First-principles data

| Compound | Space group | System | Theory | Result | lab value |
|---|---|---|---|---|---|
| Cd1 Li1 Mg1 Pd1 | F$\bar{4}$3m | - | r2SCAN | E$_{form}$ -0.5 eV per atom | - |
| Al4 Ge4 Sr3 | Immm | - | r2SCAN, for the best-conducting or the mean polarisation | lowest plasmon energy for the most conductive or the average polarisation 13.28 eV | - |
| Ba5 Cu42 P10 | Pmm2 | - | r2SCAN | magnetization M 0.0 μ_B/atom | - |
| Co2 F7 Fr1 | P4/mmm | - | r2SCAN+U | D$_{calc}$ 5.06 g/cm^3; decomposition energy (negative if stable) 19 meV/atom | - |
| CsCl-type TiRu | - | +1% biaxial strain in the (001) plane, other dimensions held | MACE-MPA-0 (machine-learned potential) | min. optical phonon freq. at Γ (imag. as negative) 197.6 cm-1 | - |
| As2 Ga3 Sb1 | P3m1 | - | r2SCAN | calculated energy band gap 0.0 eV | - |
| YSe (yttrium monoselenide) | P6$_3$/mmc | - | r2SCAN | D$_{calc}$ 5.71 g/cm^3; energy of cohesion 5.27 eV per atom; density of states at the Fermi level 0.564 per eV per atom | - |
| rocksalt lanthanum antimonide | - | - | PBEsol | elastic stiffness c44 18.00 GPa; Poisson's ratio ν$_H$ in the Hill approximation 0.271; polycrystalline longitudinal sound velocity 3.915 km/s; shear sound speed (polycrystalline) 2.195 km/s; θ$_D$ from the mean sound velocity 225.4 K | Debye temperature = 190 K (NaCl type, single crystal) |
| H1 Ir1 O2 | R3m | - | r2SCAN+rVV10 | calculated minimum direct band gap 2.20 eV | - |
| K1 Li1 O1 | P4/nmm | - | r2SCAN+U | C$_Q$(⁷Li) 0.888 MHz | - |
| Li2CN2 | I4/mmm | -1.5% biaxial strain in the (001) plane | PBEsol | electron effective mass 0.71 m_0 | - |
| OsVF6 | P-1 | - | r2SCAN+U | magnetization M 0.1 μ_B/atom | - |
| B1 Fe1 Ni1 | Ima2 | +1.2% biaxial strain in the (001) plane | PET-OMat-S (machine-learned potential) | volume per atom 9 A^3/atom | - |
| Cu1 La1 Se2 | P2$_1$/c | - | HSEsol | E$_{form}$ -1.6 eV per atom | - |
| BaHgBi | P63/mmc | - | r2SCAN | D$_{calc}$ 8.45 g/cm^3; energy of cohesion 2.32 eV per atom; density of states at the Fermi level 0.43 per eV per atom | - |
| Li$_2$NH (lithium imide) | Pnma | - | HSE06 | calculated energy band gap 3.6 eV | - |
| Co1 Ge1 Ni1 Si1 | P4mm | - | WC | average Fermi velocity 3.455 10⁵ m/s | - |
| W (tungsten) | Im$\bar{3}$m | - | PBE | bulk modulus 307 GPa | bulk modulus = 323 GPa |
| Bi1 O2 Tl1 | P$\bar{4}$ | - | r2SCAN+rVV10 | magnetization M 0.0 μ_B/atom | - |
| Au1 Cs1 Rb3 Sb1 | Cmcm | - | r2SCAN | E$_{form}$ -0.4 eV per atom | - |
| Mo4 Ni5 Si3 | P2/m | - | r2SCAN | D$_{calc}$ 8.73 g/cm^3; decomposition energy (negative if stable) 2 meV/atom; energy of cohesion 5.41 eV per atom; density of states at the Fermi level 0.62 per eV per atom | - |
| Hf1 Sb2 Sc2 Zr1 | P$\bar{4}$m2 | - | r2SCAN | D$_{calc}$ 7.25 g/cm^3; decomposition energy (negative if stable) 17 meV/atom; energy of cohesion 5.00 eV per atom; density of states at the Fermi level 0.86 per eV per atom | - |
| fcc platinum | - | - | r2SCAN | volume per atom 15 A^3/atom | volume = 15.09 Å³/atom (diffraction) |
| Be1 Hg1 S2 | P$\bar{4}$m2 | - | WC | calculated E$_g$ (direct) 1.079 eV | - |